Calculated properties

Formula & Space group & System & Functional & Remark & Result & expt. \\
\hline
amorphous carbon-hydrogen (51 at.% C and 49 at.% H, density 2.213 g/cm³) & - & - & r2SCAN+rVV10 & a learned potential made the glass; the glass is under strong stress; this method failed its lab check; its conductivities tend to be low & thermal conductivity at 600 K from Allen-Feldman theory 1.91 W/m-K & - \\
amorphous Te₀.₈₄Ge₀.₀₈Sb₀.₀₈ & - & - & r2SCAN+rVV10 & a learned potential made the glass; its conductivities tend to be high & Cahill-Pohl minimum thermal conductivity at 300 K 0.23 W/m-K; high-temperature minimum thermal conductivity (Cahill model) 0.23 W/m-K; longitudinal wave velocity 2.18 km/s; shear wave speed 1.16 km/s & - \\
Cl5 Cs1 Mn1 Tl2 & I4/mcm, #140 & - & r2SCAN+U+rVV10 & - & lattice vibrational free energy at 50 K 18 meV atom⁻¹; lattice vibrational free energy at 100 K 9 meV atom⁻¹; lattice vibrational free energy at 200 K -24 meV atom⁻¹; lattice vibrational free energy at 298 K -68 meV atom⁻¹; lattice vibrational free energy at 600 K -248 meV atom⁻¹; lattice vibrational free energy at 1000 K -546 meV atom⁻¹ & - \\
kyanite (Al2SiO5) & P-1 & temperature: 300 & Boltzmann equation in r2SCAN & - & Tr(κL)/3 at 300 K from DFT (r2SCAN) and the Boltzmann transport equation 23.31 W/m-K; r2SCAN phonon thermal conductivity κph in the direction of poorest heat conduction at 300 K 21.2 W/m-K; ratio of κL in the most conductive direction to that in the least conductive at 300 K (Boltzmann transport, r²SCAN) 1.26; mean fractional phonon linewidth at T = 300 K from r²SCAN Boltzmann transport calculations 0.76 %; ratio of coherence conductivity κc to total lattice thermal conductivity κL at 300 K (BTE with the r2SCAN functional) 3.60 % & thermal conductivity 14.2 W/(m K) (kyanite, polycrystal, 298 K) \\
ordered MgGe₀.₅Si₀.₅N₂ & Pmn2₁, #31 & - & r2SCAN & - & excess energy of the non-polar reference phase over the polar crystal 242 meV atom⁻¹ & - \\
C₈H₂₀AgBiI₅N & P1̄, #2 & - & r2SCAN+rVV10 & - & 5p-projected electron count per I site in the occupied bands 5.4; band center ε_5p − E_VBM of occupied I states -1.25 eV & - \\
Be1 Cd1 P4 Si2 & I4̄, #82 & - & r2SCAN & - & electron polaron coupling constant α 0.172; binding energy of the electron polaron 9.6 meV; electron effective mass including polaronic renormalisation 0.37 m0; Fröhlich polaron coupling constant for holes 0.189; binding energy of the hole polaron 11 meV; m* (hole polaron) 0.44 m0 & - \\
Cs1 Gd1 S1 Se1 & P6₃mc, #186 & - & r2SCAN+rVV10 & - & absolute value of the nuclear quadrupole coupling constant of sulfur 0.582 MHz; S NQR frequency ν_NQR (highest line) 0.291 MHz & - \\
B2 O6 Ti1 Zn1 & P2₁/c, #14 & - & r2SCAN & - & 2p-projected electron count per O site in the occupied bands 5.0; band center ε_2p − E_VBM of occupied O states -3.08 eV & - \\
ordered Mg₀.₇₅Hg₀.₂₅S & Pmn2₁, #31 & antisite S on the Hg sublattice & HSE06 & - & (0/-) level relative to the valence band maximum 2.09 eV; (0/-) level's depth below the conduction band minimum 1.13 eV; (-/2-) level relative to the valence band maximum 2.21 eV; (-/2-) level's depth below the conduction band minimum 1.01 eV & - \\
In7AlP8 & F-43m & interstitial H, in the growth that favours it most & r2SCAN+rVV10 with HSE06 band edges & - & defect formation energy at mid-gap 1.67 eV & - \\
Ag8 Cu1(0001) & R3̄, #148 & 20.8 Å thin film & LDA & - & E_vac − EF 4.9 eV & - \\
BeV gate on SiO₂ & - & - & r2SCAN with HSE06 band edges & a learned potential made the glass; doubtful & p-type SBH 5.33 eV & - \\
NaCl-type TbP & - & - & r2SCAN & - & calculated density 6.82 g/cm^3; signed distance to the hull of all other phases (positive above) -269 meV atom⁻¹; D(EF) 0.08 per eV per atom & - \\
As1 N1 Pu1 & Cmcm, #63 & - & r2SCAN & - & magnetization M 1.4 Bohr magnetons per atom & - \\
Cu2MgAlS4 & I-42m & - & r2SCAN & - & Js 0.071 T; spin polarization of the density of states at the Fermi level -60 % & - \\
Be3 Ni2 Si1(0001) & P3m1, #156 & spin-unpolarized & r2SCAN & - & surface formation energy 1.8 J/m² & - \\
Ba3 O8 V2 & R3̄m, #166 & - & r2SCAN+rVV10 & - & calculated band-gap energy 4.2 eV & band gap 3.57 eV (powder, UV-vis diffuse reflectance) \\
InSbS3 & Pnma & S migration by the vacancy mechanism, charge: -2, path: the easiest & r2SCAN+rVV10 on a learned potential's paths & - & activation barrier for hopping 0.88 eV & - \\
Bi1 O6 Sc1 W1(101̄0) & P3̄1c, #163 & outermost layer Sc (out of ScW), subsurface 2 O, 2 O, W (out of ScW) and 2 O & r2SCAN & - & surface formation energy 0.9 J/m² & - \\
I6 O18 Rb2 Rh1 & R3̄, #148 & - & r2SCAN shifted to the HSE06 gap & - & ordinary refractive index at 589 nm 2.18; refractive index along the c axis at 589 nm 2.17 & - \\
DyAgSe2 & I41md & - & r2SCAN & - & valence-band separation Ev1 − Ev2 0.00 eV & - \\
Ca8 Pd2 Rh3 & Cmmm, #65 & - & r2SCAN & - & DOS(EF) 0.53 per eV per atom & - \\
Ca12 Cu6 Mg1 & Im3̄, #204 & - & r2SCAN & - & average Bader volume per Ca atom 19.9 Å3; average Bader volume per Mg atom 84.2 Å3; average Bader volume per Cu atom 40.1 Å3 & - \\